Boltzmann equation in r2SCAN run on trigonal Mg3Nb6O11 (P-3m1) finished: orientation-averaged phonon thermal conductivity at 300 K from r²SCAN Boltzmann transport calculations = 18.18 W/(m K)
Boltzmann equation in r2SCAN run on alpha-lithium antimonide finished: orientation-averaged phonon thermal conductivity at 300 K from r²SCAN Boltzmann transport calculations = 2.86 W/(m K); vs expt.: Li3Sb (Fm-3m): thermal conductivity 2 W/(m K) (polycrystal, 98% dense, 300 K, less the electrons' part, laser flash with Dulong-Petit heat capacity)
Boltzmann equation in r2SCAN+rVV10 run on orthorhombic BaTm2Se4 (Pnma) finished: orientation-averaged phonon thermal conductivity at 300 K from r²SCAN Boltzmann transport calculations = 2.56 W/(m K), lattice thermal conductivity along the least conductive direction at 300 K (BTE, r2SCAN) = 1.87 W/(m K), relative coherence contribution to the lattice thermal conductivity at 300 K (dispersion-corrected r2SCAN) = 7 %, mean fractional phonon linewidth ⟨Γ/ω⟩ at T = 300 K from vdW-corrected r²SCAN = 1.1 %, anisotropy factor κ_lat(max)/κ_lat(min) at T = 300 K from the BTE with the r2SCAN meta-GGA = 2.09
Boltzmann equation in r2SCAN run on tetragonal zinc cyanamide (I-4m2), temperature: 300 finished: orientation-averaged phonon thermal conductivity at 300 K from r²SCAN Boltzmann transport calculations = 10.23 W/(m K)
Boltzmann equation in r2SCAN+rVV10 run on orthorhombic CsBaI3 (Pnma), temperature: 300 finished: orientation-averaged phonon thermal conductivity at 300 K from r²SCAN Boltzmann transport calculations = 0.49 W/(m K)
Boltzmann equation in r2SCAN run on tetragonal RaAl2S4 (I422), temperature: 300 finished: orientation-averaged phonon thermal conductivity at 300 K from r²SCAN Boltzmann transport calculations = 4.57 W/(m K), lattice thermal conductivity along the least conductive direction at 300 K (r2SCAN) = 1.94 W/(m K), κL,max/κL,min (r2SCAN, 300 K) = 5.1, mean phonon Γ/ω (r2SCAN, 300 K) = 1.8 %, coherence fraction κC/(κP + κC) at 300 K from r2SCAN BTE calculations = 2 %
Boltzmann equation in r2SCAN+rVV10 run on tetragonal TmOBr (P4/nmm), temperature: 300 finished: orientation-averaged phonon thermal conductivity at 300 K from r²SCAN Boltzmann transport calculations = 6.61 W/(m K), lattice thermal conductivity along the least conductive direction at 300 K (BTE, r2SCAN) = 0.86 W/(m K), r2SCAN+rVV10 anisotropy ratio (max/min) of the lattice thermal conductivity at 300 K = 11.1, mean fractional phonon linewidth ⟨Γ/ω⟩ at T = 300 K from vdW-corrected r²SCAN = 1.5 %, coherence fraction κC/(κP + κC) at 300 K from r2SCAN BTE calculations = 2 %
Boltzmann equation in r2SCAN+rVV10 run on monoclinic Hg2As3Br (C2/c), temperature: 300 finished: orientation-averaged phonon thermal conductivity at 300 K from r²SCAN Boltzmann transport calculations = 1.16 W/(m K)
Boltzmann equation in r2SCAN run on cubic zinc rhodium oxide (Fd-3m), temperature: 300 finished: orientation-averaged phonon thermal conductivity at 300 K from r²SCAN Boltzmann transport calculations = 52.31 W/(m K), lattice thermal conductivity along the least conductive direction at 300 K (r2SCAN) = 52.30 W/(m K), anisotropy factor κ_lat(max)/κ_lat(min) at T = 300 K from the BTE with the r2SCAN meta-GGA = 1.00, ⟨Γ/ω⟩ (phonon BTE, r2SCAN, 300 K) = 0.3 %, coherence fraction κC/(κP + κC) at 300 K from r2SCAN BTE calculations = 1 %
Boltzmann equation in r2SCAN run on HfZrN2Se (P-3m1), temperature: 300 finished: orientation-averaged phonon thermal conductivity at 300 K from r²SCAN Boltzmann transport calculations = 14.06 W/(m K), lattice thermal conductivity along the least conductive direction at 300 K (r2SCAN) = 5.69 W/(m K), κL,max/κL,min (r2SCAN, 300 K) = 3.2, mean phonon Γ/ω (r2SCAN, 300 K) = 0.7 %, coherence fraction κC/(κP + κC) at 300 K from r2SCAN BTE calculations = 1 %
Boltzmann equation in r2SCAN+rVV10 run on trigonal Tb8MgO8Cl10 (P-3m1), temperature: 300 finished: orientation-averaged phonon thermal conductivity at 300 K from r²SCAN Boltzmann transport calculations = 10.57 W/(m K), ⟨Γ/ω⟩ (phonon BTE, r2SCAN, 300 K) = 1.4 %, coherence fraction κC/(κP + κC) at 300 K from r2SCAN BTE calculations = 1 %
Boltzmann equation in r2SCAN run on orthorhombic SrLu2S4 (Pnma), temperature: 300 finished: orientation-averaged phonon thermal conductivity at 300 K from r²SCAN Boltzmann transport calculations = 2.88 W/(m K), lattice thermal conductivity along the least conductive direction at 300 K (r2SCAN) = 1.90 W/(m K), κL,max/κL,min (r2SCAN, 300 K) = 2.4, mean phonon Γ/ω (r2SCAN, 300 K) = 1.8 %, coherence fraction κC/(κP + κC) at 300 K from r2SCAN BTE calculations = 6 %